First-principles data

compound; symmetry; system; functional; remark; result; observed
Ga5P2Sb3; I-4m2; -; DFT (PBEsol); doubtful: the gap is so narrow that the bands may be crossed or inverted; theoretical min. direct gap 0.059 eV; GaP0.40Sb0.60 (alloy, zinc blende, F-43m): band gap 1.04 eV (film, 300 K, spectroscopic ellipsometry)
rhombohedral Bi2O6SnZr; R3, No. 146; +1.5% shear, axes [0001] and [1-100]; hybrid DFT (HSE06); -; "theoretical min. direct gap 3.010 eV; strain energy per atom -0.251 meV per atom; shear stress τ -0.215 GPa"; -
tetragonal MgMoO6Sr2; -; -; hybrid DFT (HSE06); -; theoretical min. direct gap 3.667 eV; band gap 2.7 eV (powder, diffuse reflectance)
tetragonal C2GeSi; P-4m2, No. 115; ε_biax = -1.2% in the (001) plane; DFT (PBEsol); -; theoretical min. direct gap 1.795 eV; -
rhombohedral N2SiZn; R3m, No. 160; at a pressure of 20 GPa; TASK; -; theoretical min. direct gap 2.301 eV; -
tetragonal As2BaLi2(100); I4/mmm, No. 139; 13.5 Å thick film; MS2; -; theoretical min. direct gap 0.747 eV; -
rock-salt OZn; -; +1.5% [001] uniaxial strain; QSGW; -; theoretical min. direct gap 4.747 eV; unstrained OZn (P63mc): band gap 3.2 eV (bulk)
orthorhombic CdGeLi2Se2Te2; Fmm2, No. 42; -; HSE12s; -; theoretical min. direct gap 1.425 eV; -
orthorhombic B2C2Mg; Pnnm, No. 58; -; DFT (r2SCAN); -; theoretical min. direct gap 2.099 eV; -
monoclinic As2CsInMg(010); C2/m, No. 12; 8.8 Å thick film; hybrid DFT (HSE06); -; theoretical min. direct gap 1.179 eV; -
monoclinic O4RhTa(001); P2/c, No. 13; 10.2 Å thick film; HSE12s; -; theoretical min. direct gap 2.784 eV; -
monoclinic Ba2PbSe4Sr; P2/m, No. 10; -; DFT (PBEsol); -; theoretical min. direct gap 2.200 eV; -
monoclinic BeCd2HgTe4; Cm, No. 8; -; hybrid DFT (HSE06); -; "theoretical min. direct gap 1.390 eV; hole conductivity effective mass (directional harmonic mean) 0.231 m0"; -
orthorhombic Cd2Cu4HfS8Sn; Amm2, No. 38; -1.6% [100] uniaxial strain; hybrid DFT (HSE06); -; "theoretical min. direct gap 1.761 eV; strain energy per atom 1.152 meV per atom; σ (uniaxial, tension positive) -1.155 GPa"; -
rhombohedral AlInN2; R3m, No. 160; ε_biax = +1.5% in the (10-10) plane; MN15-L; -; theoretical min. direct gap 0.897 eV; Al0.5In0.5N (alloy, wurtzite, P63mc): optical gap 2.56 eV (film, sputtered on sapphire, degenerate n-type 10^20-10^21 cm-3, Burstein-Moss shifted)
rhombohedral COSc2; R-3m, No. 166; -; hybrid DFT (HSE06); -; theoretical min. direct gap 1.330 eV; -
orthorhombic GaInN3Sc; Imm2, No. 44; -; hybrid DFT (HSE06); -; theoretical min. direct gap 2.663 eV; -
orthorhombic BaHgSe2; Amm2, No. 38; -1% [100] uniaxial strain; hybrid DFT (HSE06); -; theoretical min. direct gap 2.193 eV; unstrained BaHgSe2 (Pmc21): band gap 1.56 eV (optical diffuse reflectance spectroscopy)
monoclinic Cu2S3Sn; Cc, No. 9; at a pressure of 9 GPa; hybrid DFT (HSE06); -; theoretical min. direct gap 0.985 eV; -
MgZrO3; P4mm; on the lattice of MgTiO3; DFT (PBEsol); -; theoretical min. direct gap 2.361 eV; -
tetragonal AgCu2PSe4; I-42m, No. 121; -; SCAN0; -; theoretical min. direct gap 2.402 eV; -
PoTeSe4; P2/m; +5.4% shear strain between [100] and [010]; B3PW91; -; theoretical min. direct gap 0.946 eV; -
Bi2Pb2S5; -; two-dimensional (2D) nanosheet, 2L, θ = 180°, S atop S; sX-LDA; -; theoretical min. direct gap 1.145 eV; -
orthorhombic O3PbZr; Amm2, No. 38; +1.5% shear, axes [100] and [010]; QSGW; -; theoretical min. direct gap 4.684 eV; -
cubic BeLi2Si; F-43m, No. 216; -; hybrid DFT (HSE06); -; theoretical min. direct gap 1.446 eV; -
tetragonal Al2GaN3; I4/mmm, No. 139; ε_biax = +1.6% in the (001) plane; DFT (PBEsol); -; theoretical min. direct gap 3.183 eV; Al2GaN3 (alloy, P63mc): band gap 4.87 eV (film, optical transmittance and reflectance)
monoclinic HfSe12Zr3; Cm, No. 8; +1.5% [010] uniaxial strain; r2SCANh; -; theoretical min. direct gap 1.596 eV; -
Li2MgHgF6; R3; +3% uniaxial strain along [0001]; vdW-DF3-opt1; -; theoretical min. direct gap 2.949 eV; -
cubic CaInIrTi; F-43m, No. 216; -; DFT (r2SCAN); -; theoretical min. direct gap 1.413 eV; -
rhombohedral S7SeSn3Ti; R3m, No. 160; -1% [0001] uniaxial strain; B1WC; -; theoretical min. direct gap 1.383 eV; -
orthorhombic CdMgS2; Amm2, No. 38; -; DSH; -; theoretical min. direct gap 3.600 eV; -
rhombohedral KLaS2(11-20); R-3m, No. 166; 8.5 Å thick film; GW (G0W0 from r2SCAN); -; theoretical min. direct gap 4.872 eV; -